Simulation summary

| Compound | Symmetry | Case | experiment | Method | Remark | Result |
|---|---|---|---|---|---|---|
| NiCr2GeO6 | R3 | - | - | r2SCAN+U | - | ρ 5.72 g cm⁻³; ΔE vs. competing phases 30 meV per atom |
| AlN | - | +1% biaxial strain parallel to (0001) | unstrained AlN (wurtzite, P63mc): a = 3.111 Å, density 3.26 g/cm³ (300 K) | GGA-PBEsol | - | unit-cell edge length a 3.144 Å; unit cell dimension c 4.952 Å; ρ 3.211 g cm⁻³; average distance from each atom to its closest neighbor 1.902 Å; minimum distance from Al to its nearest neighbors 1.902 Å; maximum first-shell Al–neighbour separation r<sub>max</sub> 1.906 Å |
| YSc2N3 | P-3m1 | +2% uniaxial strain along [0001] | - | GGA-PBE | - | softest optical mode frequency at q = 0 (negative if unstable) 136.2 cm⁻¹ |
| layered LiCoO2 | R-3m | at 5 GPa | - | GGA-PBEsol | - | effective mass of electrons 1.56 m0 |
| rhombohedral ZnNi<sub>2</sub>WO<sub>6</sub> | R3, #146 | - | - | r2SCAN+U | - | ρ 7.28 g cm⁻³; ΔE vs. competing phases 49 meV per atom |
| zinc-blende GaP | F-43m | +1.6% biaxial strain in the (001) plane | - | GFN1-xTB (tight binding) | - | E(ε) − E(0) 3.711 meV per atom; mean biaxial stress (tension positive) 1.619 GPa |
| tetragonal Np<sub>3</sub>Ru<sub>2</sub>Hg | P4/mmm, #123 | - | - | GGA-PBE | - | ρ 14.65 g cm⁻³; ΔE vs. competing phases 111 meV per atom; energy of cohesion 4.80 eV per atom; density of states at the Fermi level 1.98 per eV per atom |
| fcc Ti | - | - | Ti (P63/mmc): density 4.5 g/cm³ (298 K); Ti (fcc, Fm-3m): a = 4.116 Å (film, nanostructure, nanocrystalline, ECR plasma sputtered on NaCl, X-ray and electron diffraction) | GGA-PBEsol | - | ρ 4.767 g cm⁻³; average distance from each atom to its closest neighbor 2.868 Å; unit-cell edge length a 4.055 Å; average distance from the Ti site to its 12 nearest neighbors 2.868 Å |
| MnTiO<sub>3</sub>-II | - | - | ordered moment 3.9 μB (for Mn, 2 K, neutron diffraction) | GGA-PBE | - | highest magnetic moment on any atom 3.88 Bohr magnetons; μ<sub>0M</sub> 0.00 T; min(E<sub>non</sub>-FM) − E<sub>FM</sub> -83 meV per magnetic atom |
| rhombohedral BiGaO<sub>3</sub> | R3c, #161 | - | - | GGA-PBEsol | - | atomic volume 12.0 Å³ per atom |
| tetragonal CdClF | P4/nmm, #129 | - | - | HSE | - | atomic volume 18.5 Å³ per atom |
| SnBrF | Aem2 | - | - | r2SCAN+rVV10 | - | formation enthalpy -1.64 eV per atom |
| tetragonal cadmium sulfate (CdSO4) | #82 | - | - | GGA-PBEsol | doubtful | direction-averaged CLTE at 300 K -8.815 ppm/K; thermodynamic Grüneisen parameter γ<sub>th</sub> at 300 K -0.204 |
| orthorhombic Hf<sub>4</sub>CN<sub>3</sub> | Cmmm, #65 | neutral hafnium-site vacancy (next to 2 C and 4 N), calculated in a cell of 32 atoms | - | r²SCAN | - | electronic DOS in a window of about ±0.4 eV centered on the Fermi energy 0.209 states/eV per atom |
| rock-salt BaS | Fm-3m, #225 | +1% equibiaxial strain in (001), other strain components zero | - | PW91 | doubtful | effective mass of electrons 0.46 m0 |
| AlB2-type ZrB<sub>2</sub> | - | -0.5% biaxial strain parallel to (10-10) | - | GGA-PBEsol | - | λ 0.113; average distance an electron travels between collisions at 300 K 52.40 nm |
| tetragonal ordered Hf<sub>0.5</sub>Ti<sub>0.5</sub>C | I4<sub>1</sub>/amd, #141 | - | - | GGA-PBEsol | - | bulk modulus K 253 GPa |
| tetragonal AlIn<sub>2</sub>N<sub>2</sub>P | I-4m2, #119 | - | - | GGA-PBE | doubtful: it includes the strain energy of another functional's geometry | formation enthalpy -0.24 eV per atom |
| hexagonal KIrS<sub>2</sub> | P6<sub>3</sub>/mmc, #194 | - | - | r2SCAN+rVV10 | - | ρ 6.22 g cm⁻³; energy of cohesion 4.54 eV per atom |
| monoclinic Sr<sub>2</sub>SiO<sub>3</sub>(CO<sub>3</sub>) | P2<sub>1</sub>, #4 | - | - | r²SCAN | - | ρ 3.75 g cm⁻³; ΔE vs. competing phases 52 meV per atom; energy of cohesion 6.11 eV per atom |
| SrGeO2(OH)2 | Cc | - | - | r2SCAN+rVV10 | - | net magnetization 0.00 μB/atom |
| Ru2Ir | P-3m1 | - | - | GGA-PBEsol | - | theoretical bandgap energy 0.00 eV |
| hcp Zn | P6<sub>3</sub>/mmc, #194 | -1.2% biaxial strain parallel to (0001) | - | r²SCAN | - | c-axis resistivity scaling figure of merit (ρ<sub>0λ</sub>) 7.231 10⁻¹⁶ Ω m²; mean biaxial stress (tension positive) -3.121 GPa |
| tetragonal Ca<sub>2</sub>ZnN<sub>2</sub> | I4/mmm, #139 | - | a = 3.583, c = 12.658 Å (diffraction) | GGA-PBEsol | - | unit-cell edge length a 3.542 Å; unit cell dimension c 12.44 Å; ρ 3.693 g cm⁻³; average distance from each atom to its closest neighbor 2.040 Å; minimum distance from Ca to its nearest neighbors 2.371 Å; maximum first-shell Ca–neighbour separation r<sub>max</sub> 2.513 Å |
| monoclinic BaPtV<sub>2</sub>O<sub>8</sub> | C2/m, #12 | - | - | HSE | - | theoretical E<sub>g</sub>^dir 3.47 eV |
| orthorhombic YPtGe | Pnma, #62 | - | - | r2SCAN, from the optical spectrum | - | plasma frequency ω<sub>p</sub> of the free electrons 4.11 eV |
| tetragonal Sc<sub>2</sub>GaN<sub>3</sub> | I4/mmm, #139 | in the unit cell of Sc<sub>2</sub>AlN<sub>3</sub> | - | GGA-PBEsol | - | theoretical bandgap energy 0.25 eV |
| BiSbSeS2 | R3m | - | - | DD-r2SCANH with spin-orbit coupling | - | theoretical bandgap energy 0.70 eV |
| K2Hg6S7 | P-421m | - | band gap 1.51 eV, density 6.43 g/cm³ (X-ray density) | HSEsol | - | theoretical E<sub>g</sub>^dir 2.30 eV; ρ 6.12 g cm⁻³; ΔE vs. competing phases 27 meV per atom |
| triclinic Be<sub>2</sub>GeO<sub>4</sub> | P-1, #2 | temperature: 300, bands: hse06, carriers: electrons, doping: 19 | - | AMSET (r2SCAN's bands fitted to HSE06's, with spin-orbit coupling) | - | Seebeck coefficient calculated with AMSET at 300 K and an electron concentration of 10¹⁹ cm⁻³ -184 μV/K; AMSET-calculated power factor (PF) at 300 K, maximised over electron concentration 3.7 μW/(cm K²); ZT at optimal n-type doping (T = 300 K, assumed κ<sub>L</sub>) 0.10 |
| tetragonal Na<sub>2</sub>HCl | P4/mmm, #123 | - | - | GGA-PBEsol | - | speed of sound (shear waves, polycrystal) 3.020 km/s; elastic Debye temperature θ<sub>D</sub> 371.2 K |
| orthorhombic ordered Ga<sub>0.5</sub>Al<sub>0.5</sub>N | Pmm2, #25 | - | - | HSE | - | net magnetization 0.00 μB/atom |